{"compound": "monoclinic strontium monoaluminate", "method": "r2SCAN0", "calculated direct gap Eg^dir [eV]": 7.21, "mass density [g/cm^3]": 3.61, "energy relative to competing phases [meV/atom]": -6, "measured": "band gap 6.5 eV"}